First-principles data

When Y2C (R-3m) is calculated with LDA (VWN), the calculated band gap is 0.00 eV. Experiment gives it a band gap of 0 eV (metallic, no gap).
When magnesium fluoroborate (Mg(BF₄)₂) (P2₁, No. 4) is calculated with DD-r2SCANH, the calculated band gap is 15.53 eV.
When LiCuAs₂ (P2₁/c, No. 14) is calculated with hybrid DFT (HSE06), the calculated band gap is 0.00 eV.
We ran DFT (r2SCAN) on KCdSbTe₂S (Cmc2₁, No. 36) and found that its calculated band gap is 0.99 eV.
We ran DFT-PBEsol on the (11-20) surface of In3PAs2 (P3m1) (4.2 Å film) and found that its calculated band gap is 1.57 eV. Experiment gives bulk In3PAs2 (alloy, F-43m) a band gap of 0.7 eV (0 K, transmission edge and photoluminescence).
When YSCl (Pmmn, No. 59) is calculated with r2SCAN+rVV10, the calculated band gap is 3.27 eV.
We ran DFT (r2SCAN) on NaHfI5 (C2/m) and found that its calculated band gap is 2.50 eV.
We ran r2SCAN+rVV10 on MgZrRu₂ (Fm3̄m, No. 225) and found that its calculated band gap is 0.00 eV.